First-principles data

- O2Sc2Te (I4/mmm), holes: HSE06 + SOC maximum power factor per unit relaxation time (PF/τ) at 300 K 32 ×10¹⁰ W/(m K² s), maximum power factor per unit relaxation time (PF/τ) at 600 K 64 ×10¹⁰ W/(m K² s), maximum power factor per unit relaxation time (PF/τ) at 900 K 96 ×10¹⁰ W/(m K² s)
- ramsdellite titanium dioxide (Pnma), +1.2% (100) biaxial strain: r2SCAN volume per atom 11.5 Å^3/atom; vs expt.: unstrained TiO2 (Pnma): volume 11.43 Å³/atom (diffraction)
- Ca3Cl3S2SeTl3 (Cm), +1% uniaxial strain parallel to [100]: r2SCAN+rVV10 lowest ω_opt(Γ) (< 0 if imaginary) 41.73 cm⁻¹
- MgH6Cu3O6Cl2 (P-3m1): r2SCAN theoretical largest Eg near the Fermi energy 1.645 eV, theoretical energy gap between occupied and unoccupied states 1.302 eV
- CoGaSn (C2/m): r2SCAN D(EF) 0.35 per eV per atom
- Ag3Ni4 (I4/mmm): PBEsol volume per atom 13.1 Å^3/atom
- Ru(0001) on MgAl2Se4(0001): r2SCAN+rVV10 closest atomic contact across the interface 2.57 Å, interface dipole barrier 1.59 eV
- CeRbTe3Zn (Cmcm): r2SCAN+rVV10 average Rb Bader charge 0.80 e, average Ce Bader charge 1.70 e, average Zn Bader charge 0.52 e, average Te Bader charge -1.01 e
- CuHgInTe3 (Cm), holes: r2SCAN + SOC (remark: The undoped crystal's own electrons and holes change the coefficient by 10 μV/K or more up to 10¹⁹ per cm³ at 300 K, up to 10¹⁹ at 600 K and up to 10²⁰ at 900 K, and the second set's often at heavier doping and lower temperature too. Those values, of which some even have their sign reversed, hang on the gap, and on giving electrons and holes the same relaxation time. r2SCAN usually makes a gap too narrow. HSE06 gives these bands a gap of 0.34 eV) Seebeck coefficient α for a doping density of 1e+18/cm³ at 900 K -67 μV K⁻¹, Seebeck coefficient α for a doping density of 1e+19/cm³ at 900 K 8 μV K⁻¹, Seebeck coefficient α for a doping density of 1e+20/cm³ at 900 K 197 μV K⁻¹, Seebeck coefficient α for a doping density of 1e+21/cm³ at 900 K 91 μV K⁻¹
- F2La2SSe (P4mm), at T = 300 K: r2SCAN upper cut-off frequency enclosing 50% of the integrated spectral thermal conductivity κ(ω) for 100 nm grains 69 cm⁻¹, upper cut-off frequency enclosing 90% of the integrated spectral thermal conductivity κ(ω) for 100 nm grains 163 cm⁻¹
- AlCuHf (P-6m2): r2SCAN maximum ρλ over the transport axes 15.6 ×10⁻¹⁶ Ω m²
- BaMg4Ge3 (P4/mmm), electrons: r2SCAN + SOC (remark: The undoped crystal's own electrons and holes change the coefficient by 10 μV/K or more up to 10²⁰ per cm³ at 300 K, up to 10²⁰ at 600 K and up to 10²⁰ at 900 K, and the second set's often at heavier doping and lower temperature too. Those values, of which some even have their sign reversed, hang on the overlap, and on giving electrons and holes the same relaxation time. r2SCAN can close a real gap. HSE06 gives these bands no gap) Seebeck coefficient α for a doping density of 1e+18/cm³ at 900 K 31 μV K⁻¹, Seebeck coefficient α for a doping density of 1e+19/cm³ at 900 K 29 μV K⁻¹, Seebeck coefficient α for a doping density of 1e+21/cm³ at 900 K -60 μV K⁻¹
- a-O66.67Si33.33, substitutional Ni on the Si site (NiSi), arithmetic mean over sites: r2SCAN (remark: the same calculation in HSE06 failed its lab check; a learned potential made the glass) charge-state transition level (0/-) referenced to the VBM 1.86 eV, charge-state transition level (-/2-) referenced to the VBM 4.77 eV
- theta-alumina, Ga–vacancy defect pair (GaAl–VO): r2SCAN (remark: Ga_Al–v_O(+2) has rearranged away from the named sites) metastable charge-state transition level (2+/+) referenced to the VBM 1.81 eV
- BePdSe2 (001) (P-4m2): r2SCAN (remark: may be polar) surface energy γ 0.78 J m-2
- B4WY (Pbam): r2SCAN + SOC (remark: The undoped crystal's own electrons and holes change the coefficient by 10 μV/K or more up to 10¹⁸ per cm³ at 300 K, up to 10¹⁹ at 600 K and up to 10²⁰ at 900 K, and the second set's often at heavier doping and lower temperature too. Those values, of which some even have their sign reversed, hang on the gap, and on giving electrons and holes the same relaxation time. r2SCAN usually makes a gap too narrow. HSE06 gives these bands a gap of 0.44 eV) undoped Seebeck coefficient at 300 K in the density-of-states scattering model 238 μV K⁻¹, undoped Seebeck coefficient at 600 K in the density-of-states scattering model 112 μV K⁻¹, undoped Seebeck coefficient at 900 K in the density-of-states scattering model 30 μV K⁻¹